DFT results

[r2SCAN] FeIr2 in P-3m1: unscreened intraband plasma energy = 6.20 eV, lowest unscreened intraband plasma energy over electric-field directions = 3.77 eV, plasmonic figure of merit −ε′/ε″ at 633 nm = 0.64, αs (opaque sample) = 25 %, daylight transmittance of a 10 nm film = 15 %, width of the hyperbolic region = 0.00 eV
[r2SCAN] FeHf2C2 in I4/mmm: formation energy per atom = -0.7 eV/atom
[r2SCAN] CrU3Sb5 in P6_3/mcm: saturation magnetic polarisation Js = 0.56 T, spin polarization ratio at the Fermi level = 70 %
[r2SCAN] ordered Mg0.75Hg0.25 in P6_3/mmc: average QTAIM charge of Mg = 1.41 e, average QTAIM charge of Hg = -4.24 e
[r²SCAN+rVV10] PuLi2RbCl6 in R-3: closest Li–Cl contact distance = 2.53 angstrom, closest Pu–Cl contact distance = 2.72 angstrom, closest Rb–Cl contact distance = 3.26 angstrom
[HSE06 with spin–orbit coupling] tetragonal inverse spinel SnMg2O4, electron transport: Seebeck coefficient (1e+18 cm⁻³ doping, 600 K) = -447 μV K⁻¹, Seebeck coefficient (1e+19 cm⁻³ doping, 600 K) = -253 μV K⁻¹, Seebeck coefficient (1e+20 cm⁻³ doping, 600 K) = -93 μV K⁻¹
[HSE06] CsNpGeI6 in C2: theoretical band gap = 3.2 eV
[DD-RSH-CAM] M-TaYO4, substitutional W on the Ta site (W_Ta): E(1+/0) - E_VBM = 4.24 eV, E_CBM - E(1+/0) = 2.74 eV, E(0/1-) - E_VBM = 5.08 eV, E_CBM - E(0/1-) = 1.90 eV, E(1-/3-) - E_VBM = 6.49 eV, E_CBM - E(1-/3-) = 0.50 eV
[RS-DDH] ordered Mg0.25Zn0.75O in Cmmm, -3.6% strain applied along the [100] axis: theoretical band gap = 3.5 eV [observed: Mg0.25Zn0.75O (alloy, P63mc): band gap 3.83 eV (film, optical absorption)]
[r2SCAN] Bi2PdO4 in P4/ncc: average QTAIM charge of Bi = 1.87 e, average QTAIM charge of Pd = 0.86 e, average QTAIM charge of O = -1.15 e
[r2SCAN] YbClF in P4/nmm, T = 300 K: median group speed of heat-carrying modes in the direction of poorest heat conduction = 1.5 km/s, median τ of heat-carrying phonons along the direction of lowest κ = 12 ps
[WC] HgAs4Sb4S in R3m: density of states within about 0.2 eV of the Fermi energy = 0.226 states/eV per atom
[r²SCAN+rVV10] CdAg3K3Br8 in R-3m: average QTAIM charge of K = 0.83 e, average QTAIM charge of Ag = 0.54 e, average QTAIM charge of Cd = 1.08 e, average QTAIM charge of Br = -0.65 e
[PET-MAD-S 1.6 (machine-learned potential)] ScInCS in P2/m, +0.5% uniaxial strain along [001]: E(ε) − E(0) = 0.232 meV/atom, stress along the uniaxial loading direction (positive for tension) = 0.910 GPa
[r²SCAN+rVV10 with HSE06 band edges] vertical WTeSe/MoxW1−xS2 (x = 0.5) heterostructure of monolayers (remark: this method failed a lab check: barrier for holes): barrier height for holes going from Mo0.5W0.5S2 to WTeSe = -0.665 eV
[r2SCAN] Ni2CaGe in P6_3/mmc: electric field gradient (EFG) Vzz at calcium nuclei = -3.66 ×10²¹ V/m², asymmetry parameter of the electric field gradient at Ca = 0.00, Ca NQCC (absolute value) = 3.61 MHz, max. NQR freq. (Ca) = 0.773 MHz, electric field gradient (EFG) Vzz at nickel nuclei = 3.31 ×10²¹ V/m², asymmetry parameter of the electric field gradient at Ni = 0.00